With PET-OMat-S+D3(BJ) (machine-learned potential), we obtain for CdTlAsSe (R3m) a bulk modulus B of 45 GPa. Calculations on NaNi2Ga (P63/mmc) with SevenNet-l3i5 (machine-learned potential) yield a volume per atom of 18.9 A^3/atom. Calculations on the Ge_Sb defect in InMg2SbN4 (Pmn21) (substitution level 1/4) with r²SCAN+D3(BJ) yield a substitution energy of 0.65 eV. Calculations on Tl3Sm2ErSe6 (C2/m) with r²SCAN+rVV10 yield an electron effective mass m_n* (density of states) of 3.3 m₀, an effective conduction band density of states (300 K) of 1.5e+20 cm^-3, a splitting between the lowest and second-lowest conduction bands of 0.16 eV, a m_h of 0.28 m₀, an effective hole mass for density of states calculations of 0.30 m₀ and a N_v at 300 K of 4.1e+18 cm^-3. Calculations on Au6AgPt (P4/mmm) with r2SCAN yield a shear modulus of 27.3 GPa, a tensile modulus of 77.3 GPa, a Poisson ratio (ν) of 0.42, a mass density of 18 g/cm^3, a modulus of hydrostatic compression of 159 GPa and a universal anisotropy index A^U of 0.98. Calculations on delafossite AlCuO2 (R-3m) with HSE06 yield a volume per atom of 10.0 A^3/atom. In experiments on AlCuO2 (R-3m), the volume is 10.04 Å³/atom (diffraction). With r²SCAN+D3(BJ), we obtain for C2H8FN4O4P (Cc) (at a pressure of 4.5 GPa) a unit-cell parameter a of 6.596 angstrom, a unit-cell edge length b of 6.379 angstrom, a lattice parameter c of 15.05 angstrom, a mass density of 2.166 g/cm^3, an average nearest-neighbor distance ⟨d_NN⟩ of 1.147 angstrom and a minimum distance from H to its nearest neighbors of 1.005 angstrom. As measured, C2H8FN4O4P (Cc) has a = 6.657, b = 6.995, c = 16.288 Å (single crystal, 119.8 K, single-crystal X-ray diffraction, on the paper's own axes). With HSE06, we obtain for UCs2I4Br2 (I4/mmm) a calculated bandgap of 2.73 eV. With r²SCAN+rVV10, we obtain for CmHCl2 (R3m) (at 600 K) a lattice contribution to the thermal conductivity of 3.9 W/m·K, a κ_L (isotopically pure) of 3.9 W/m·K, a κ_L at 100 nm grain size of 2.9 W/m·K, a lattice component of thermal diffusivity of 2.2 mm²/s, a C_V/V of 1.78 MJ/(m³ K) and a heat-capacity-weighted anharmonic linewidth (% of frequency) of 4.1. Calculations on Ti3Hf2Sc (P-62m) with r2SCAN yield a net magnetization of 0.00 μ_B/atom. Calculations on ScSeBr (Pmmn) with HSE06 yield a calculated bandgap of 2.37 eV. With HSE06, we obtain for Cu2In2Sb (P-3m1) (remark: without LO-TO splitting) a highest Γ-point phonon frequency of 138 cm^-1. With r²SCAN with HSE06 band edges, we obtain for the V_Si defect in AlCaSiO4F (C2/c) (under the most favorable growth conditions for the defect) a ΔE_f(q = +2) with the Fermi energy at the VBM of 2.90 eV, a ΔE_f(q = +1) with the Fermi energy at the VBM of 4.79 eV, a ΔE_f(q = 0) with the Fermi energy at the VBM of 7.26 eV and a ΔE_f(q = -1) with the Fermi energy at the VBM of 10.13 eV. With HSE06, we obtain for CrNa2CsH6 (Pnnm) a calculated smallest direct band-gap energy E_g,dir of 4.02 eV. With r2SCAN, we obtain for Ga5CoLu (P4/mmm) a volume per atom of 16.4 A^3/atom. Calculations on CsV2O13I3 (Ima2) with r²SCAN shifted to the HSE06 gap yield a refractive index for 589 nm light polarised parallel to the a-axis of 2.56, a b-axis refractive index at 589 nm of 2.15 and an index of refraction for c-polarized light (589 nm) of 2.17. With PBEsol, we obtain for UAs (R-3m) an electron-phonon mass enhancement parameter λ of minority-spin carriers of 0.21 and a transport e-ph coupling strength of minority-spin electrons of 0.21. Calculations on the Ce_Ga defect in zinc-blende GaAs (under the most favorable growth conditions for the defect) with r²SCAN with HSE06 band edges yield a defect formation energy at mid-gap of 2.99 eV. Calculations on Cu2Ni (P-3m1) (+1.5% uniaxial deformation along [11-20]) with HSE06 yield a volume per atom of 11.4 A^3/atom. With r2SCAN, we obtain for Cu3ZrMg (Cmcm) a CIELAB lightness L* of 84, an a* of 2, a b* value of 0.00 and a C* of 2. Calculations on CsCN (Pmmn) with LDA yield a frequency of the lowest Γ-point optical mode (negative values denote imaginary frequencies) of -29.68 cm^-1, a mean high-frequency relative permittivity of 2.306 and a zero-frequency electronic refractive index (directional average) of 1.519. Calculations on Rh4Ir (I4/m) with PBEsol yield a formation energy from the elements of -0.01 eV/atom. With HSE06, we obtain for MnGa2Br6Cl2 (C2/m) a calculated bandgap of 4.11 eV. With r2SCAN, we obtain for In2Zn3Sr3 (Cmcm) a bulk modulus B of 37 GPa. Calculations on interstitial H in Ba3Sn2O7 (I4/mmm) with DD-RSH-CAM yield a transition level ε(+/−) measured from the VBM of 4.46 eV and a transition level ε(+/−) measured down from the CBM of 0.38 eV. Calculations on Na3Ce2USe6 (C2/m) with r²SCAN+rVV10 yield a Ce atomic magnetic moment μ(Ce) of 1.05 μ_B and a U atomic magnetic moment μ(U) of 2.62 μ_B. Calculations on Pt7Ge (Fm-3m) with r2SCAN yield a ratio of absorption cross-section to particle volume for a small sphere suspended in water at wavelengths of 400 to 700 nm of 13 μm²/μm³ and a ratio of absorption cross-section to particle volume for a small sphere suspended in water at wavelengths of 700 to 1350 nm of 2.9 μm²/μm³. With r2SCAN, we obtain for Ba2LuCmO6 (Fm-3m) a nearest-neighbour distance d(Cm–O) of 2.15 angstrom, a Lu–O nearest-neighbor distance of 2.17 angstrom and a Ba–O nearest-neighbor distance of 3.05 angstrom. With r2SCAN, we obtain for ScMgPt2 (P4/mmm) a Sc 3d contribution to N(E_F) in states per eV per Sc atom of 0.39 and a Pt 5d contribution to N(E_F) in states per eV per Pt atom of 0.13. Calculations on CuY3GeS7 (P63) with r2SCAN (remark: without LO-TO splitting) yield a highest Γ-point phonon frequency of 425 cm^-1. With MS-PBEl, we obtain for the Br_Te defect in ordered PtSe1.5Te0.5 (P2/m) (substitution level 1/4) (remark: doubtful: it includes the strain energy of another functional's geometry) a substitution energy of 1.00 eV. Calculations on MgBi3Ba4O12 (Im-3m) with r2SCAN yield a magnitude of the Bi quadrupole coupling constant of 294 MHz, a frequency of the uppermost Bi NQR line of 49.0 MHz and an EFG V_zz (Mg) of 0.00 ×10²¹ V/m².